Calculated properties

crystal  space group  case  experiment  method  remark  result
AgFeO3  R-3  -  -  r²SCAN+U  -  states at the Fermi level 0.14 per eV per atom
K2SCl6  Fm-3m  -  -  B3PW91  -  calculated band gap 3.29 eV
CuMo2SbO8  C2/c  hole-type charge carriers  -  HSE06 + SOC  The holes are so heavy that they may hop rather than move in bands, which the calculation assumes  highest power factor over relaxation time (300 K) 3.9 ×10¹⁰ W/(m K² s); highest power factor over relaxation time (600 K) 3.4 ×10¹⁰ W/(m K² s); highest power factor over relaxation time (900 K) 2.7 ×10¹⁰ W/(m K² s)
YHf3N4  P6_3/mmc  anion: N  -  DFT-r2SCAN  -  energy of hydrolysis to NH3 -2.36 eV per H₂O
RbCaSb  P4/nmm  at T = 300 K  -  r²SCAN+rVV10  -  lattice thermal conductivity 1.7 W/(m K); isotopically pure lattice thermal conductivity 1.7 W/(m K); lattice thermal conductivity in 100 nm grains 1.3 W/(m K); lattice thermal diffusivity 1.7 mm²/s; isochoric heat capacity 1.00 MJ/(m³ K); heat capacity weighted anharmonic linewidth percent of frequency 2.6
B2 ErMg (110) contact on spinel MgSc2S4 (110)  -  -  -  r²SCAN+rVV10 with HSE06 band edges  this method failed a lab check: a barrier's change between two metals on one substrate; 4f levels left out  electron barrier 0.183 eV; hole barrier 2.43 eV
CsTl2NbTe3Se  Cm  -  -  DFT-PBEsol  -  volume 36.0 Å³ per atom
C16H12B2Mn2O6  P21/c  -  -  r²SCAN + SOC  -  r2SCAN gap with the coupling 3.35 eV
YBiAl2O6  Pmn2_1  -  -  DFT-r2SCAN  -  shear modulus 114 GPa; Young's modulus 287 GPa
Nd7VO4Se8  Pbam  -  -  DFT-r2SCAN  4f levels left out  energy above hull 0.0 meV/atom; density 6.36 g/cm³; net moment without 4f moments 2 μB per formula unit
Al2NP  Pmc2_1  -  -  DFT-PBEsol  -  mean electron effective mass 0.24 electron masses
La5Ru3Al2(110) surface  I2_13  top layer half a plane of LaRu, then La  -  DFT-r2SCAN  -  tensile surface stress averaged over directions 0.8 N/m
Cu2HgSnS4  Pmn21  -  -  DFT-r2SCAN  -  states at the Fermi level 0.003 per eV per atom
Ca2Ir2Ge2C  C2/m  -  -  DFT-r2SCAN  -  states at Fermi level with spin-orbit coupling 0.44 per eV per atom
BaPtSn2  Cmcm  -  -  DFT-r2SCAN  -  reflectance (450 nm) 42 %; reflectance (550 nm) 43 %; reflectance (633 nm) 44 %; reflectance (650 nm) 44 %
TaAs2  C2/m  hole-type charge carriers  -  r²SCAN + SOC  The undoped crystal's own electrons and holes change the coefficient by 10 μV/K or more up to 10²⁰ per cm³ at 300 K, up to 10²⁰ at 600 K and up to 10²¹ at 900 K, and the second set's often at heavier doping and lower temperature too. Those values, of which some even have their sign reversed, hang on the overlap, and on giving electrons and holes the same relaxation time. r2SCAN can close a real gap. HSE06 gives these bands no gap  highest power factor over relaxation time (300 K) 5.5 ×10¹⁰ W/(m K² s); highest power factor over relaxation time (600 K) 15 ×10¹⁰ W/(m K² s); highest power factor over relaxation time (900 K) 23 ×10¹⁰ W/(m K² s)
NbRhS4  Pmn21  -  -  r²SCAN+rVV10  -  energy above hull 0.0 meV/atom; cohesive energy 5.07 eV/atom; density 4.67 g/cm³
CuGaTe2  R3m  (01-12) surface, ending in Cu over Ga  -  r²SCAN+rVV10  -  work function 4.38 eV
Hg3WO5  P3m1  -  -  DFT-r2SCAN  -  shear modulus 18 GPa; Young's modulus 49 GPa
Pb3Sn2SeTe4  R-3m  (11-20) plane strained biaxially by +1.6%  -  DFT-HSE06  -  lowest optical phonon at the zone centre (negative if imaginary) -43.11 cm⁻¹
GeSi11  P31m  Li_i⁰ defect, Si-rich limit, 36-atom supercell  -  SevenNet-l3i5 (machine-learned potential)  -  formation energy -0.14 eV
YPd5Ag2  I4/mmm  -  -  DFT-r2SCAN  -  field gradient Vzz (Y) 0.44 ×10²¹ V/m²; field gradient's asymmetry (Y) 0.00; field gradient Vzz (Ag) -1.56 ×10²¹ V/m²; field gradient's asymmetry (Ag) 0.00
La2CuInSe5  Pnma  -  -  DFT-r2SCAN  -  bulk modulus 69 GPa
TlKIn2O2  Cm  under 2 GPa  -  MGGAC  -  density of states within about 0.2 eV of the Fermi level 0.087 states/eV per atom
δ-Pd2Al3  -  (11-20) plane strained biaxially by +2%  -  DFT-PBEsol  -  lowest optical phonon at the zone centre (negative if imaginary) 133.8 cm⁻¹
monoclinic HfO2  P2_1/c  Cu_i–N_O complex  -  DFT-r2SCAN  the host may rearrange around N_O–Cu_i(-2)  binding energy (positive if they attract) (N_O(-1) + Cu_i(-1) → N_O–Cu_i(-2)) 0.15 eV
UGeO4  I4_1/amd  -  UGeO4 (I41/a): volume = 12.09 Å³/atom (diffraction)  DFT-PBEsol  -  volume 13.5 Å³ per atom
Na2TlGaSe4  I-42m  -  -  r²SCAN+rVV10 shifted to the HSE06 gap  -  calculated onset above band gap 0.38 eV; onset of direct absorption at 10 per μm 2.59 eV; direct absorption at 589 nm 0.00 per μm; efficiency of an ideal solar cell 0.5 μm thick by direct absorption 12.3 %
Ca2ThS4  Cmmm  -1.5% uniaxial strain along [001]  -  DFT-PBEsol  -  calculated band gap 2.20 eV
Ge4Se3S  Pm  -  -  r²SCAN+rVV10  -  highest zone-centre vibration of the computed cell 298.8 cm⁻¹; energy of mixing from GeSe and GeS in the Pnma structure 4.398 meV/atom
Ta2TiNb3  R-3m  -  -  DFT-HSE06  -  calculated band gap 0.00 eV
Heusler TiCo2Al  Fm-3m  +1% uniaxial strain along [001]  -  PBEsol+DMFT  -  largest lasting moment of a d shell in the paramagnet 0.336 μB; largest instantaneous moment of a d shell 1.583 μB; mass enhancement of the quasiparticles 1.637